DFT results

Formula & Symmetry & Case & Functional & Result & lab value \\
\hline
cubic SnNb$_{3}$ & - & - & r2SCAN meta-GGA & density of states within about 0.2 eV of the Fermi level 1.355 states/eV per atom & - \\
PbKCl$_{5}$ & I4mm, tetragonal & - & r2SCAN meta-GGA & density 1.72 g/cm³; energy above competing phases 165 meV/atom; cohesive energy 2.59 eV/atom & - \\
U$_{2}$PaSe$_{3}$S$_{3}$ & P$\bar{6}$2m, hexagonal & - & r2SCAN meta-GGA & density 8.63 g/cm³; energy above competing phases -22 meV/atom; cohesive energy 5.53 eV/atom; states at Fermi level 0.66 per eV per atom & - \\
NiAs-type CuSn & - & pressure: 4 GPa & vdW-DF-cx & volume 18.1 Å³/atom & CuSn (P63/mmc) at ambient pressure: volume 19.33 Å³/atom (diffraction) \\